crystal & space group & method & quasiparticle band gap from QSGW including vertex corrections [eV] & minimum vertical gap E$_g$,dir at the vertex-corrected QSGW level [eV] & lab value \\
\hline
rhombohedral Al4C3 & R-3m & QSGW with the vertex & 2.62 & 3.32 & band gap 2.3 eV (single crystal, optical absorption) \\